Calculated properties

MnS<sub>3</sub>Sn [R3c, #161] / r2SCAN / D<sub>calc</sub>: 4.31 g/cm3 / cohesive energy per atom: 3.74 eV atom⁻¹
CuAu-type BiNa / PET-OMAD-S (machine-learned potential) / cell volume per atom: 27.8 Å3/atom
ordered Hf<sub>0.25</sub>Ti<sub>0.75</sub>O<sub>2</sub> [Cmmm, #65], ε_[010] = +1.5%, uniaxial / HSEsol / computed minimum vertical band gap: 3.559 eV
rhombohedral elemental bismuth / PBEsol / cell volume per atom: 34.4 Å3/atom; vs experimental value: volume = 35.38 Å³/atom (diffraction)
dipotassium trisulfide (K<sub>2</sub>S<sub>3</sub>) [Cmc2<sub>1</sub>, #36] / r²SCAN+rVV10 with independent particles and HSE06's gap, where absorption reaches 1 per μm (remark: by direct transitions alone, 0.16 eV above the indirect gap) / absorption onset (α = 1 μm⁻¹): 2.52 eV
vanadium aluminium carbide MAX phase [P6<sub>3</sub>/mmc, #194] / PBEsol / unit-cell edge length a: 2.878 Å / c: 13.02 Å / D<sub>calc</sub>: 5.006 g/cm3 / average nearest-neighbor distance: 2.177 Å / shortest bond length from V to its first coordination sphere: 1.998 Å / longest V bond length in the first coordination shell: 1.998 Å; vs experimental value: a = 2.918 Å (powder, X-ray diffraction), density = 4.87 g/cm³ (MAX phase, single crystal, theoretical density from lattice constants)
AlGeY [P6<sub>3</sub>/mmc, #194] / r²SCAN with the coupling to phonons / Sommerfeld constant γ from r2SCAN: 2.08 mJ/(mol K²)
AlF<sub>6</sub>Tl [P-31c, #163] / PBE0 / computed lowest direct bandgap: 6.20 eV / computed band gap including spin-orbit coupling: 6.10 eV / D<sub>calc</sub>: 5.59 g/cm3 / formation energy ΔE<sub>cp</sub> relative to the most competing phases: 13 meV atom⁻¹
ZrMnIr2 [P4/mmm] / r2SCAN / D<sub>calc</sub>: 13.94 g/cm3 / formation energy ΔE<sub>cp</sub> relative to the most competing phases: -56 meV atom⁻¹ / cohesive energy per atom: 6.57 eV atom⁻¹ / DOS(E<sub>F</sub>): 0.29 per eV per atom
Ba<sub>2</sub>Ge [Pnma, #62], temperature: 300 / Boltzmann equation in PET-MAD, on a structure that the potential relaxed and DFT didn't / relative weight of the Wigner coherence term in κ<sub>lat</sub> at room temperature (BTE with an ML interatomic potential): 18 % / Γ<sub>4ph</sub>/Γ<sub>total</sub> of heat-carrying modes (300 K, BTE, ML potential): 15 % / thermal-conductivity-weighted median phonon mean free path at room temperature from the BTE with a machine-learning interatomic potential: 14.0 nm
K4CaBi2 [R-3m] / r²SCAN+rVV10 / D<sub>calc</sub>: 3.68 g/cm3 / formation energy ΔE<sub>cp</sub> relative to the most competing phases: 145 meV atom⁻¹ / cohesive energy per atom: 2.09 eV atom⁻¹
D022-Ga<sub>3</sub>Ti / PBEsol / mean density of states in a window of roughly ±0.2 eV centred on E<sub>F</sub>: 0.356 states/eV per atom / ⟨v<sub>F</sub>⟩: 5.557 10⁵ m/s / direction-averaged Drude plasma frequency: 4.666 eV / in-plane Drude plasma frequency: 4.826 eV / ω<sub>p</sub> ∥ c: 4.329 eV / ⟨ρλ⟩ (orientational average): 14.22 10⁻¹⁶ Ω m²
Heusler AlPd<sub>2</sub>Zr / r2SCAN / D<sub>calc</sub>: 8.27 g/cm3 / formation energy ΔE<sub>cp</sub> relative to the most competing phases: 17 meV atom⁻¹ / DOS(E<sub>F</sub>): 0.65 per eV per atom
rock-salt CaS [Fm-3m], +2.4% uniaxial strain along [001], other dimensions held / PBE+D3(BJ) (remark: doubtful) / electron effective mass m*: 0.42 mₑ
Co<sub>2</sub>CuNiO<sub>4</sub> [P2/m, #10] / r²SCAN+U / net spin moment: 0.38 μB/atom
ordered Ta<sub>0.6</sub>Nb<sub>0.4</sub>Ru [P4/mmm, #123], biaxially strained by -3% in the (110) plane / PET-MAD-S 1.6 (machine-learned potential) (remark: doubtful: it relaxed to a cell whose proportions differ from the given one's by over 8%) / strain energy per atom: 24.16 meV atom⁻¹ / mean in-plane stress σ<sub>∥</sub> (positive = tensile): -9.112 GPa
Al<sub>2</sub>CaSe<sub>4</sub> [R-3m, #166], temperature: 300, bands: hse06, carriers: holes, doping: 19 / r²SCAN's bands fitted to HSE06's (with spin-orbit coupling) / bandgap of the input band structure (HSE06 with SOC): 1.67 eV
cristobalite-like germanium(IV) selenide [I-42d, #122] / GW (G0W0@r²SCAN) / computed E<sub>gap</sub>: 2.78 eV; vs experimental value: GeSe2 (amorphous): optical gap = 2.1 eV (298 K)
AgCrF<sub>6</sub>K [P2/m, #10] / r²SCAN+U / computed lowest direct bandgap: 0.30 eV
Ag3Pb [Pm-3m] / PBEsol / D<sub>calc</sub>: 11.47 g/cm3 / average nearest-neighbor distance: 3.006 Å / unit-cell edge length a: 4.251 Å / average distance between Pb and its 12 nearest neighbours: 3.006 Å / average distance between Ag and its 12 nearest neighbours: 3.006 Å
Ga<sub>2</sub>YbZn<sub>2</sub> [I4/mmm, #139] / r2SCAN / computed E<sub>gap</sub>: 0.00 eV
LaLuO3 [Cmcm] / HSE06 / net spin moment: 0.00 μB/atom
HfO<sub>6</sub>Sr<sub>2</sub>Ti [I4/m, #87] / PBE / D<sub>calc</sub>: 6.32 g/cm3 / formation energy ΔE<sub>cp</sub> relative to the most competing phases: 13 meV atom⁻¹ / cohesive energy per atom: 6.59 eV atom⁻¹
C<sub>2</sub>GeTa [R3m, #160] / PET-OMat-S (machine-learned potential) / lowest zone-centre optic mode frequency (negative when imaginary): 99.34 1/cm
Al<sub>5</sub>RhTa<sub>2</sub> [P4/mmm, #123] / PET-OMat-S (machine-learned potential) / bulk modulus B: 141 GPa
Al<sub>2</sub>Ba<sub>3</sub>Si<sub>2</sub> [Immm, #71] / PBEsol / formation energy per atom: -0.40 eV atom⁻¹
BTh<sub>4</sub> [Pm-3m, #221] / r²SCAN+rVV10 / computed E<sub>gap</sub>: 0.00 eV
Bi<sub>3</sub>I<sub>2</sub>NaO<sub>4</sub> [Amm2, #38] / HSE06 / cell volume per atom: 21.5 Å3/atom
La2ZnNiO6 [R-3] / r2SCAN / electronic dielectric constant: 8.12 / min ω<sub>opt</sub>(Γ): 68 1/cm / highest zone-centre phonon wavenumber with the longitudinal-optical (LO) correction: 659 1/cm / mean wavenumber of the polar vibrational modes: 177 1/cm
In<sub>2</sub>S<sub>5</sub>Zn<sub>2</sub> [R3m, #160] / r²SCAN+rVV10 / electron DOS mass: 0.17 mₑ / m*<sub>e</sub> along the lightest axis: 0.18 mₑ / electron effective mass in the heaviest direction: 0.20 mₑ / splitting between the lowest and next conduction bands at the conduction band minimum: 1.06 eV / valence-band DOS effective mass: 2.18 mₑ / effective hole mass m<sub>h</sub>* along the direction of smallest mass: 0.58 mₑ
ordered Cs<sub>0.5</sub>K<sub>0.5</sub>Bi<sub>2</sub> [P6<sub>3</sub>mc, #186] / r2SCAN / D<sub>calc</sub>: 7.39 g/cm3 / cohesive energy per atom: 2.10 eV atom⁻¹ / DOS(E<sub>F</sub>): 0.473 per eV per atom
WNbCSi [P3m1] / r2SCAN / lowest zone-centre optic mode frequency (negative when imaginary): 157.3 1/cm